When WC-type NbN in P-6m2, #187 (biaxially strained by -2% in the (10-10) plane) is calculated with PBEsol+DMFT, the coefficient of the T-linear term in the electronic heat capacity is 0.420 mJ/(mol K²). Measurements on unstrained NbN (phase not stated) find a Sommerfeld coefficient of 2.6 mJ/(mol K²) (low-temperature specific heat).
We ran r2SCAN+U on BaGd2NiO5 in Immm and found that its phonon entropy Sph(50 K) is 20.7 J/(mol K), its phonon entropy Sph(100 K) is 69.3 J/(mol K), its phonon entropy Sph(200 K) is 161.1 J/(mol K), its phonon entropy Sph(298 K) is 232.2 J/(mol K), its phonon entropy Sph(600 K) is 375.3 J/(mol K) and its phonon entropy Sph(1000 K) is 486.0 J/(mol K).
When HoRu2B2 in Fddd, #70 is calculated with r2SCAN, harmonic, at constant volume, the harmonic heat capacity CV at 298 K (r2SCAN) is 100.0 J/(mol K).
When Pd2MnIn in P4/mmm, #123 is calculated with r2SCAN, the E_hull is 25 meV/atom, the cohesion energy is 3.99 eV/atom, the total DOS at the Fermi energy is 0.37 per eV per atom, the Sommerfeld parameter γ from the bare DOS at EF is 3.52 mJ/(mol K²) and the density ρ is 9.76 g cm⁻³.
When CoPt2Al2 in Imm2, #44 is calculated with PBEsol+DMFT, the coefficient of the T-linear term in the electronic heat capacity is 9.370 mJ/(mol K²).
We ran PBEsol+DMFT on the (110) facet of NiSe in P4_2/mnm, #136 (d_slab = 9.1 Å) and found that its coefficient of the T-linear term in the electronic heat capacity is 15.364 mJ/(mol K²).
We ran r2SCAN on LaCo9Si4 in I4/mcm, #140 and found that its E_hull is 0.0 meV/atom, its cohesion energy is 5.04 eV/atom, its total DOS at the Fermi energy is 0.39 per eV per atom, its Sommerfeld parameter γ from the bare DOS at EF is 13.0 mJ/(mol K²) and its density ρ is 7.49 g cm⁻³. Experimentally, it has a Sommerfeld coefficient of 200 mJ/(mol K²) (roughly, from the heat capacity, on a polycrystal).
We ran r2SCAN on Sc6IrSb2 in P-62m and found that its E_hull is 5 meV/atom, its cohesion energy is 4.93 eV/atom, its total DOS at the Fermi energy is 0.57 per eV per atom, its Sommerfeld parameter γ from the bare DOS at EF is 12.06 mJ/(mol K²), its density ρ is 5.81 g cm⁻³ and its formation energy per atom including spin-orbit coupling is -0.883 eV/atom.
We ran r2SCAN, quasi-harmonic to first order, at constant pressure, with the electrons' part, if any on YGeAsO6 in P312, #149 and found that its CP (r²SCAN, T = 300 K) is 159.3 J/(mol K).
When Sc6MgPt5 in Immm, #71 is calculated with r2SCAN, the E_hull is 29 meV/atom, the cohesion energy is 5.65 eV/atom, the total DOS at the Fermi energy is 0.65 per eV per atom, the Sommerfeld parameter γ from the bare DOS at EF is 18.4 mJ/(mol K²), the density ρ is 9.64 g cm⁻³ and the formation energy per atom including spin-orbit coupling is -1.115 eV/atom.
We ran r2SCAN on MgFe3Al9 in C2/m and found that its E_hull is 40 meV/atom, its cohesion energy is 3.86 eV/atom, its total DOS at the Fermi energy is 0.37 per eV per atom, its Sommerfeld parameter γ from the bare DOS at EF is 11.4 mJ/(mol K²) and its density ρ is 3.77 g cm⁻³.
When PdCu in R-3m is calculated with r2SCAN, the mean coefficient of linear thermal expansion at T = 300 K is 13.03 ×10⁻⁶ K⁻¹, the linear thermal expansivity normal to the c-axis at 300 K is 13.16 ×10⁻⁶ K⁻¹, the linear thermal expansion coefficient parallel to the c axis at 300 K is 12.76 ×10⁻⁶ K⁻¹, the heat-capacity-weighted average of the mode Grüneisen parameters at 300 K is 2.270, the constant-pressure heat capacity (Cp) at 300 K is 49.38 J/(mol K) and the entropy S at T = 298.15 K is 70.16 J/(mol K).
We ran r2SCAN on ScPdP in Pnma, #62 and found that its E_hull is 0.0 meV/atom, its cohesion energy is 5.17 eV/atom, its total DOS at the Fermi energy is 0.03 per eV per atom, its Sommerfeld parameter γ from the bare DOS at EF is 0.24 mJ/(mol K²) and its density ρ is 6.40 g cm⁻³.
We ran r2SCAN on Tb2CuGe4O12 in P-1, #2 and found that its phonon entropy Sph(50 K) is 30 J/(mol K), its phonon entropy Sph(100 K) is 104 J/(mol K), its phonon entropy Sph(200 K) is 256 J/(mol K), its phonon entropy Sph(298 K) is 382 J/(mol K), its phonon entropy Sph(600 K) is 659 J/(mol K) and its phonon entropy Sph(1000 K) is 885 J/(mol K).
When Zr6PtBi2 in P-62m, #189 is calculated with r2SCAN, harmonic, at constant volume, the harmonic heat capacity CV at 298 K (r2SCAN) is 216.0 J/(mol K).
When Ni-substituted Cu5Sn4 (3 of 15 Cu sites) is calculated with r2SCAN, the relative volume of formation is -7.75 %, the formation energy is -0.0973 eV/atom and the energy relative to the lowest-energy decomposition products is -0.0022 eV/atom.
We ran PET-OMAD-S (machine-learned potential) on LaCuSe2 in C2/m, #12 and found that its minimum optical phonon frequency ω_min at the Γ point (imaginary modes negative) is 41.58 cm⁻¹, its mean coefficient of linear thermal expansion at T = 300 K is 11.72 ×10⁻⁶ K⁻¹, its heat-capacity-weighted average of the mode Grüneisen parameters at 300 K is 0.943, its constant-pressure heat capacity (Cp) at 300 K is 97.64 J/(mol K) and its entropy S at T = 298.15 K is 168.28 J/(mol K).
We ran r2SCAN on Zr2Ni4InGa in P-3m1, #164 and found that its E_hull is 27 meV/atom, its cohesion energy is 4.90 eV/atom, its total DOS at the Fermi energy is 0.61 per eV per atom, its Sommerfeld parameter γ from the bare DOS at EF is 11.60 mJ/(mol K²) and its density ρ is 8.24 g cm⁻³.
When Ca4Co3In16 in P4/mmm, #123 is calculated with r2SCAN, the E_hull is 52 meV/atom, the cohesion energy is 2.91 eV/atom, the total DOS at the Fermi energy is 0.41 per eV per atom, the Sommerfeld parameter γ from the bare DOS at EF is 22.3 mJ/(mol K²) and the density ρ is 6.83 g cm⁻³.
We ran r2SCAN on Ac2O2Se in P-3m1, #164 and found that its heat capacity at 50 K and constant volume is 37.0 J/(mol K), its heat capacity at 100 K and constant volume is 72.0 J/(mol K), its heat capacity at 200 K and constant volume is 102.5 J/(mol K), its heat capacity at 298 K and constant volume is 113.5 J/(mol K), its heat capacity at 600 K and constant volume is 121.5 J/(mol K) and its heat capacity at 1000 K and constant volume is 123.5 J/(mol K).
We ran r2SCAN+rVV10 on Cs3Pu3SbS8 in R-3m and found that its E_hull is 23 meV/atom, its cohesion energy is 4.36 eV/atom, its total DOS at the Fermi energy is 0.62 per eV per atom, its Sommerfeld parameter γ from the bare DOS at EF is 21.8 mJ/(mol K²), its density ρ is 5.37 g cm⁻³ and its formation energy per atom including spin-orbit coupling is -1.631 eV/atom.
When Hf2NiPdCu2Ga2 in P-4m2 is calculated with r2SCAN, the E_hull is 69 meV/atom, the cohesion energy is 4.84 eV/atom, the total DOS at the Fermi energy is 0.33 per eV per atom, the Sommerfeld parameter γ from the bare DOS at EF is 6.24 mJ/(mol K²), the density ρ is 11.12 g cm⁻³ and the formation energy per atom including spin-orbit coupling is -0.474 eV/atom.
We ran r2SCAN+rVV10, harmonic on Hg2ZnSe3 in Cc and found that its ratio of upper to lower edge energy of the lowest-energy phonon gap with the r2SCAN meta-GGA (taken as 1 if gapless) is 1.05, its r2SCAN-calculated energy of zero-point motion is 22.1 meV/atom and its lattice vibrational entropy (r2SCAN, T = 298 K) is 277.8 J/(mol K).
We ran r2SCAN+rVV10, harmonic, at constant volume on Ga2CrTe4 in P-3m1 and found that its harmonic heat capacity CV at 298 K (r2SCAN) is 168.0 J/(mol K).